## zinc-blende ZnO
GGA-PBEsol results
remark: without LO-TO splitting
highest-frequency Γ mode without LO–TO splitting: 385 cm⁻¹
observed: ZnO (P63mc): highest zone-centre phonon 551.7 cm⁻¹ (single crystal, 10 K, inelastic neutron scattering)